With PBEsol+DMFT, we obtain for a (110) film of NaBa2RuO6 (about 12 Å thick) a linear specific heat coefficient γ of 30.11 mJ/(mol K²). With r2SCAN+rVV10, we obtain for BiSb2Te3 (P-3m1) a CV,m at 50 K of 90.6 J/(mol K), a CV,m at 100 K of 129.6 J/(mol K), a CV,m at 200 K of 144.0 J/(mol K), a CV,m at 298 K of 147.0 J/(mol K), a CV,m at 600 K of 148.8 J/(mol K) and a CV,m at 1000 K of 149.4 J/(mol K). Calculations on PdIrRh (Pmmn) with r²SCAN yield an energy above the hull (EAH) of 52 meV/atom, an atomisation energy per atom of 5.52 eV per atom, a DOS at the Fermi level of 1.42 per eV per atom, a bare Sommerfeld coefficient of 10.05 mJ/(mol K²), a calculated density of 15.6 g/cm³ and a formation enthalpy with spin-orbit coupling of 0.027 eV per atom. Calculations on ordered Mg₀.₂Hg₀.₈Te (P3m1) with r2SCAN+rVV10 yield an energy above the hull (EAH) of 11 meV/atom, an atomisation energy per atom of 2.05 eV per atom, a DOS at the Fermi level of 0.004 per eV per atom, a bare Sommerfeld coefficient of 0.018 mJ/(mol K²), a calculated density of 7.05 g/cm³ and a formation enthalpy with spin-orbit coupling of -0.336 eV per atom. With r²SCAN, we obtain for low-temperature monoclinic BaBiO3 (P21/c) a phonon entropy at 50 K of 19.5 J/(mol K), a phonon entropy at 100 K of 54.0 J/(mol K), a phonon entropy at 200 K of 111.0 J/(mol K), a phonon entropy at 298 K of 153.0 J/(mol K), a phonon entropy at 600 K of 234.0 J/(mol K) and a phonon entropy at 1000 K of 296.5 J/(mol K). With r2SCAN+rVV10, we obtain for Bi₄GaBa₂Li₃ (P-4m2) an energy above the hull (EAH) of 3 meV/atom, an atomisation energy per atom of 3.01 eV per atom, a DOS at the Fermi level of 0.17 per eV per atom, a bare Sommerfeld coefficient of 4.1 mJ/(mol K²), a calculated density of 7.07 g/cm³ and a formation enthalpy with spin-orbit coupling of -0.746 eV per atom. In experiments on Cr2B (Fddd), the Sommerfeld coefficient is 11.1 mJ/(mol K²) (from 2 to 10 K, from the heat capacity, on a polycrystal). With PBEsol+DMFT, we obtain for CuAl2-type Cr₂B a linear specific heat coefficient γ of 8.190 mJ/(mol K²). With r2SCAN+rVV10, we obtain for non-crystalline Y₂O₃-doped Al₂O₃ (22 mol% Y₂O₃) (remark: a learned potential made the glass) a phonon contribution to the entropy at 300 K of 1.82 k_B per atom and a ZPVE of 84.3 meV/atom. With r²SCAN, we obtain for Pd₄TiMg₃ (P4/mmm) an energy above the hull (EAH) of 7 meV/atom, an atomisation energy per atom of 3.95 eV per atom, a DOS at the Fermi level of 0.60 per eV per atom, a bare Sommerfeld coefficient of 11.28 mJ/(mol K²) and a calculated density of 7.15 g/cm³. With r²SCAN, we obtain for Mg5Ir4Sn (C2/m) an energy above the hull (EAH) of 87 meV/atom, an atomisation energy per atom of 4.37 eV per atom, a DOS at the Fermi level of 0.35 per eV per atom, a bare Sommerfeld coefficient of 8.2 mJ/(mol K²), a calculated density of 10.56 g/cm³ and a formation enthalpy with spin-orbit coupling of -0.310 eV per atom. With PBEsol+DMFT, we obtain for AuPd2 (Immm) (on the lattice of AuAg2) a linear specific heat coefficient γ of 12.351 mJ/(mol K²). Calculations on Ga₂Ni₃Mn (P4/mmm) with r²SCAN yield an energy above the hull (EAH) of 56 meV/atom, an atomisation energy per atom of 4.15 eV per atom, a DOS at the Fermi level of 0.47 per eV per atom, a bare Sommerfeld coefficient of 6.66 mJ/(mol K²) and a calculated density of 8.50 g/cm³. With r2SCAN+rVV10, we obtain for CrPd₃Te₈ (C2/m) an energy above the hull (EAH) of 12 meV/atom, an atomisation energy per atom of 3.44 eV per atom, a DOS at the Fermi level of 0.32 per eV per atom, a bare Sommerfeld coefficient of 9.0 mJ/(mol K²), a calculated density of 7.71 g/cm³ and a formation enthalpy with spin-orbit coupling of -0.344 eV per atom. With PBEsol+DMFT at 600 K with a fixed double counting, we obtain for NiZrP₂ (P4/nmm) a magnetic-ion contribution to the states at the poorer edge of the DMFT gap (0 if there is no gap or a wide band sets it) of 0.00 % and an electronic heat capacity coefficient by DMFT of 2.52 mJ/(mol K²). With r²SCAN, we obtain for Cu2F5 (C2/c) a CV,m at 50 K of 21.0 J/(mol K), a CV,m at 100 K of 66.5 J/(mol K), a CV,m at 200 K of 123.2 J/(mol K), a CV,m at 298 K of 147.0 J/(mol K), a CV,m at 600 K of 166.6 J/(mol K) and a CV,m at 1000 K of 171.5 J/(mol K). Calculations on Al₂Nb₃N (P4₁32) with r²SCAN yield a Cp(300 K) of 129.6 J/(mol K), a specific heat c at T = 300 K of 0.374 J g⁻¹ K⁻¹ and a molar electronic heat capacity Ce of 1.8 J/(mol K). Calculations on ZrMg₂O₄ (C2/m) with r²SCAN yield a phonon entropy at 50 K of 4.2 J/(mol K), a phonon entropy at 100 K of 21.7 J/(mol K), a phonon entropy at 200 K of 69.3 J/(mol K), a phonon entropy at 298 K of 115.5 J/(mol K), a phonon entropy at 600 K of 218.4 J/(mol K) and a phonon entropy at 1000 K of 303.1 J/(mol K). With r²SCAN, we obtain for AuLiF₄ (C2/c) a CV,m at 50 K of 29.4 J/(mol K), a CV,m at 100 K of 61.2 J/(mol K), a CV,m at 200 K of 103.2 J/(mol K), a CV,m at 298 K of 123.0 J/(mol K), a CV,m at 600 K of 141.6 J/(mol K) and a CV,m at 1000 K of 146.4 J/(mol K). Calculations on Y₄PNSe₂ (P2/m) with r²SCAN yield an energy above the hull (EAH) of 88 meV/atom, an atomisation energy per atom of 5.65 eV per atom, a DOS at the Fermi level of 0.30 per eV per atom, a bare Sommerfeld coefficient of 5.76 mJ/(mol K²) and a calculated density of 5.45 g/cm³. Calculations on BiAs₃Se₆ (P2₁/m) with r2SCAN+rVV10 yield a phonon entropy at 50 K of 74 J/(mol K), a phonon entropy at 100 K of 179 J/(mol K), a phonon entropy at 200 K of 326 J/(mol K), a phonon entropy at 298 K of 421 J/(mol K), a phonon entropy at 600 K of 592 J/(mol K) and a phonon entropy at 1000 K of 718 J/(mol K). With PBEsol+DMFT, we obtain for RuTa (P4/mmm) a linear specific heat coefficient γ of 4.984 mJ/(mol K²). Calculations on In₃Mg₂Sr (Cmcm) with r²SCAN yield an energy above the hull (EAH) of 82 meV/atom, an atomisation energy per atom of 2.36 eV per atom, a DOS at the Fermi level of 0.33 per eV per atom, a bare Sommerfeld coefficient of 4.62 mJ/(mol K²) and a calculated density of 4.81 g/cm³. With r²SCAN, we obtain for InZn₂PdSr (Imm2) an energy above the hull (EAH) of 88 meV/atom, an atomisation energy per atom of 2.70 eV per atom, a DOS at the Fermi level of 0.52 per eV per atom, a bare Sommerfeld coefficient of 6.10 mJ/(mol K²) and a calculated density of 6.69 g/cm³. With r²SCAN, we obtain for Ni₃Sc₂Si₅ (Ibam) an energy above the hull (EAH) of 0.0 meV/atom, an atomisation energy per atom of 5.26 eV per atom, a DOS at the Fermi level of 0.27 per eV per atom, a bare Sommerfeld coefficient of 6.3 mJ/(mol K²) and a calculated density of 4.87 g/cm³.